We ran PET-OMat-S (machine-learned potential) on VZrC<sub>2</sub> (P4/mmm, no. 123) and found that its lowest optical phonon at the zone centre (negative if imaginary) is 203.3 cm⁻¹. When Mo<sub>3</sub>Nb (Cmmm, no. 65) is calculated with r2SCAN, the lowest optical phonon at the zone centre (negative if imaginary) is 107.4 cm⁻¹. We ran PBEsol on InBN<sub>2</sub> (P-4m2, no. 115) (-3% biaxial strain in (001), no Poisson relaxation) and found that its lowest optical phonon at the zone centre (negative if imaginary) is 244.6 cm⁻¹. When TaNbC2 (P-3m1) is calculated with PBE, the lowest optical phonon at the zone centre (negative if imaginary) is 73.08 cm⁻¹. We ran PBEsol on MgCd<sub>2</sub>S<sub>3</sub> (I-4m2, no. 119) and found that its lowest optical phonon at the zone centre (negative if imaginary) is 50.96 cm⁻¹, its mean lattice thermal conductivity at 300 K is 8.855 W/(m K), its lattice thermal conductivity across the c axis at 300 K is 9.712 W/(m K) and its mean lattice thermal conductivity at 300 K with a single isotope of each element is 9.100 W/(m K). We ran PBEsol on 2H-InCuO<sub>2</sub> (P6<sub>3</sub>/mmc, no. 194) and found that its lowest optical phonon at the zone centre (negative if imaginary) is 36.92 cm⁻¹, its mean lattice thermal conductivity at 300 K is 25.71 W/(m K), its lattice thermal conductivity across the c axis at 300 K is 21.81 W/(m K), its lattice thermal conductivity along the c axis at 300 K is 33.49 W/(m K) and its mean lattice thermal conductivity at 300 K with a single isotope of each element is 26.23 W/(m K). We ran PBEsol on ZnPbS<sub>2</sub> (P-4m2, no. 115) and found that its lowest optical phonon at the zone centre (negative if imaginary) is 53.74 cm⁻¹. We ran PBEsol on ZnLiN (F-43m, no. 216) (+1.6% biaxial strain in (110), no Poisson relaxation) and found that its lowest optical phonon at the zone centre (negative if imaginary) is 308.6 cm⁻¹. When TiSrO<sub>3</sub> (Imma, no. 74) (in the SrSnO<sub>3</sub> lattice) is calculated with PBEsol, the lowest optical phonon at the zone centre (negative if imaginary) is -286.9 cm⁻¹, the mean electronic relative permittivity is 6.643 and the long-wavelength refractive index (mean over directions) is 2.577. When unstrained TiSrO3 (Pm-3m) is measured, the refractive index is 2.49. When unstrained TiSrO3 (cubic perovskite, Pm-3m) is measured, the electronic permittivity is 5.1 (single crystal, ellipsometry). When NbGe<sub>3</sub> (I4/mmm, no. 139) is calculated with PET-OMat-S (machine-learned potential), the lowest optical phonon at the zone centre (negative if imaginary) is -73.01 cm⁻¹. We ran PBEsol on InBNSb (R3m, no. 160) and found that its lowest optical phonon at the zone centre (negative if imaginary) is 79.94 cm⁻¹. We ran Stillinger-Weber (force field) on HgCdSeTe (P3m1, no. 156) and found that its lowest optical phonon at the zone centre (negative if imaginary) is 50.71 cm⁻¹.